- N2O3Si3 in Cmcm: r²SCAN (remark: doubtful: it relaxed to a cell whose proportions differ from the given one's by over 8%) computed band gap 4.1 eV
- CeP2S6 in P42/m: r2SCAN+rVV10 computed band gap 1.0 eV
- PSc2Tl in R-3m: HSE computed band gap 0.0 eV
- hexagonal zinc telluride in P63mc: DFT-LDA computed band gap 1.4 eV; vs observed: ZnTe (P63mc): band gap = 2.3 eV (nanostructure, micro-photoluminescence of single nanowires at room temperature)
- O3TaV in R3c: r²SCAN computed band gap 0.0 eV
- FH5K9Sb3 in P4mm: HSE computed band gap 1.9 eV
- HfKO6TiY in F-43m, pressurized to 4 GPa: MS1 computed band gap 2.8 eV
- AlIn2N4Y in P-42m: HSE computed band gap 1.8 eV
- Ba5BrSe4 in Immm: r2SCAN+rVV10 computed band gap 0.0 eV
- SO2 in Aea2, -0.8% uniaxial strain along [100]: HSE06+D3 computed band gap 4.5 eV
- BaV2O6·H2O in P212121, structure relaxed at the r²SCAN level: LAK computed band gap 3.6 eV
- Mn2NiPt9 in P-3m1, biaxially strained by +2.4% in the (0001) plane, cell otherwise fixed: HSE computed band gap 0.0 eV
- As2Ni3Sb2 in P21/c, (010)-oriented surface, 12.7 Å thin film: GGA-PBEsol computed band gap 0.0 eV
- Br11Na in P-1: HSE computed band gap 2.6 eV
- IrLiTe2 in P-3m1: HSE computed band gap 0.6 eV
- GeMoN4 in R3m: G0W0 with spin-orbit coupling computed band gap 1.8 eV
- Al7Ta8 in P42/mnm: r²SCAN computed band gap 0.0 eV
- Cd2AlGaAs2S2 in Pm: r²SCAN computed band gap 1.4 eV
- MgCO3 in P321, +2% uniaxial strain along [0001]: evGW0@r2SCAN computed band gap 8.8 eV
- PbPuRb2Te4 in P2/m: HSE (remark: HSE06 closes the semilocal gap, though in our runs on magnetic salts it nearly always widened so narrow a gap, so its electrons may have settled in another state) computed band gap 0.0 eV
- B2 AuTi in Pm-3m, pressurized to 7.5 GPa: r²SCAN computed band gap 0.0 eV
- Cu3O2Tl in P2, pressurized to 10 GPa: GGA-PBEsol computed band gap 0.0 eV
- sodium monosulfide in Pnma: HSE computed band gap 3.2 eV
- Au3Hf8Ni in P4/mmm, using the Hf8NiCu3 cell parameters: r²SCAN computed band gap 0.0 eV